{"compound": "LaDyCu2Si2", "space_group": "P-3m1", "method": "HISS", "spin polarisation in the vicinity of the Fermi level [%]": -83.48, "maximum spin magnetic moment on a single atom [Bohr magnetons]": 4.677}
{"compound": "Mn3Sn", "space_group": "Pm-3n", "system": "in the unit cell of V3Sn", "method": "GGA-PBEsol", "spin polarisation in the vicinity of the Fermi level [%]": 2.28, "maximum spin magnetic moment on a single atom [Bohr magnetons]": 2.360, "lab value": "unstrained Mn3Sn (hexagonal, AB-stacked breathing kagome, P63/mmc): ordered moment 3 μB (for Mn, neutron diffraction)"}